Q: What does r2SCAN+rVV10 give for VO2F in Pnma?
A: The cell volume per atom is 11.7 Å³/atom.

Task: estimate the r2SCAN+rVV10 result for FeScSe3 in P21/m.
Answer: cell volume per atom 23.9 Å³/atom

Q: What does BEEF-vdW give for Au3Hf in Pmmn?
A: The cell volume per atom is 18.8 Å³/atom.

Task: estimate the MACE-MPA-0 (machine-learned potential) result for Ti2SiO in R3m (remark: doubtful: it relaxed to a cell whose proportions differ from the given one's by over 8%).
Answer: cell volume per atom 12.3 Å³/atom

Task: estimate the r²SCAN result for ZnPtNi2 in I4/mmm.
Answer: cell volume per atom 12.4 Å³/atom

Q: What does r²SCAN give for TaIrBa2O6 in Fm-3m?
A: The cell volume per atom is 13.4 Å³/atom.

Q: What does HSE give for SnAgMg6 in P4/mmm?
A: The cell volume per atom is 21.5 Å³/atom.

Task: estimate the r²SCAN result for Bi2BaO5 in Cmcm.
Answer: cell volume per atom 17.7 Å³/atom

Q: What does r2SCAN+SOC give for Bi2SnSr2 in Cmc2_1?
A: The cell volume per atom is 36.5 Å³/atom.

Task: estimate the r²SCAN result for pyrite-type NiS2 in Pa-3.
Answer: cell volume per atom 15.4 Å³/atom
As measured, it has a volume of 15.32 Å³/atom (295 K, diffraction).

Q: What does rVV10 give for 1T-MnSe2 in P-3m1?
A: The cell volume per atom is 21.1 Å³/atom.
Experiment gives MnSe2 (Pa-3) a volume of 22.02 Å³/atom (diffraction).

Q: What does r²SCAN give for Ga2CdTi in P4/mmm?
A: The cell volume per atom is 16.7 Å³/atom.

Q: What does GGA-PBEsol give for Ag8Ge in I4/mmm?
A: The cell volume per atom is 16.7 Å³/atom.

Task: estimate the r²SCAN result for CrNb2Te4 in C2/m.
Answer: cell volume per atom 24.5 Å³/atom

Q: What does HISS+SOC give for SnIn2BeAs2P2 in C2?
A: The cell volume per atom is 23.4 Å³/atom.

Task: estimate the r²SCAN result for Ga3FeBa in Pm-3m.
Answer: cell volume per atom 21.2 Å³/atom